Simulation summary

HSE06 run on ordered Ba0.25Sr0.25Ca0.5S (space group Imma), (001) face, terminated by S over SrCa, from the bulk band edges finished: surface IP = 5.37 eV
EV93 run on InSb2S4F, Ge substituting for Sb (5-fold site) in a sheet, 1 in 8 (remark: doubtful) finished: IP = 5.11 eV
r2SCAN+D4+SOC run on bismuth trifluoride (space group Cmcm), (001) face, 10.9 Å thick finished: surface IP = 8.61 eV
HSE06 run on AgBF4 (space group Pnma), (210) surface, ending in F over F, F and AgBF, from the bulk band edges finished: surface IP = 9.11 eV
r2SCAN+rVV10 run on C28H28Cu2I2N6S2 (space group P-1), (001) face, terminated by H (out of HS) over C, H, half a plane of H, C (out of CH2) and NI, from the bulk band edges finished: surface IP = 4.91 eV
r2SCAN+U run on CrSnGeO6 (space group P42nm), (110) face, terminated by 2 O over O, from the bulk band edges finished: surface IP = 7.07 eV
HSE06 run on magnesium nitride (space group Ia-3), (110) face, terminated by Mg3N over 2 N, from the bulk band edges finished: surface IP = 5.03 eV
r2SCAN+D3(BJ)-ATM run on In3NP2 (space group Imm2), (100) face, 7.9 Å thick finished: surface IP = 5.44 eV
r2SCAN run on lanthanum orthoantimonate (space group P21/c), (100) face finished: surface IP = 5.97 eV
LDA run on Ca2PbBr6, freestanding sheet finished: IP = 7.31 eV
r2SCAN run on HP3-silicon disulfide, (112) face, terminated by half a plane of S over S and Si, from the bulk band edges finished: surface IP = 7.05 eV
HSE06 run on lanthanum fluorosulfide (space group P4/nmm), (100) face, terminated by LaSF over LaSF, from the bulk band edges finished: surface IP = 6.09 eV
r2SCAN run on strontium stannate (space group Imma), (121) face, terminated by 2 O over O, from the bulk band edges finished: surface IP = 6.85 eV; vs measured: SrSnO3 (Pnma): surface ionisation energy = 8.024 eV (film, 11 nm, in situ UPS)
r2SCAN+rVV10 run on YInTe2 (space group R-3m), (0001) face finished: surface IP = 3.88 eV
r2SCAN run on SrPtO3 (space group R-3), (11-20) surface, 11.1 Å film finished: surface IP = 4.72 eV
r2SCAN run on ordered Cd0.2Zn0.8Se (space group I-4m2), (001) face, terminated by half a plane of Cd over Se, from the bulk band edges finished: surface IP = 5.26 eV
PBEsol run on K2TlPO4 (space group Imm2), (100) face, 11.3 Å thick finished: surface IP = 4.76 eV
SG4 run on rubidium silver bismuth chloride (space group I4/m), (100) face, 3.7 Å thick finished: surface IP = 5.27 eV
HSE06 run on Ba2La(CO3)3F (space group P21/m), (001) face, terminated by BaF over 2 O, from the bulk band edges finished: surface IP = 5.66 eV
HSE06 run on ScAgSe2 (space group P-3m1), (10-10) face, 16.7 Å thick finished: surface IP = 5.94 eV
r2SCAN run on ordered InP0.5Sb0.5 (space group C2), (100) face, 10.9 Å thick finished: surface IP = 4.99 eV
r2SCAN+D3(BJ)-ATM run on BaCaTe4 (space group P4/nbm), (100) surface, 13.8 Å film finished: surface IP = 4.70 eV
SCAN run on TiSn3S2Se6, freestanding sheet finished: IP = 6.24 eV
r2SCAN run on BaSn2O3 (space group C2/c), (010) face, terminated by Ba over O, from the bulk band edges finished: surface IP = 1.98 eV
HSE06 run on Bi2GeS4 (space group Pnma), (001) surface, ending in 2 S over Ge, from the bulk band edges finished: surface IP = 6.35 eV
HSE06 run on YIn(BO3)2 (space group R-3), (10-14) face, terminated by O over O and YInB2O2, from the bulk band edges finished: surface IP = 7.94 eV
HSE06 run on MgSeO3·2H2O (space group P21/c), (001) surface, ending in O over OH, from the bulk band edges finished: surface IP = 8.10 eV
r2SCAN run on CaCdSeS (space group P3m1), (11-20) face finished: surface IP = 5.35 eV
r2SCAN+rVV10 run on C4H8CuN4O8 (space group C2/c), (110) face, terminated by 2 H over O, from the bulk band edges finished: surface IP = 5.89 eV
r2SCAN+rVV10 run on BeAs2O6 (space group C2), (20-1) face finished: surface IP = 9.24 eV
r2SCAN run on wolframite-type magnesium tungstate (space group P2/c), (110) face, terminated by O over O, from the bulk band edges finished: surface IP = 8.78 eV
r2SCAN+U run on MnSnGeO6 (space group P42nm), (101) face, terminated by O over GeO, from the bulk band edges finished: surface IP = 7.88 eV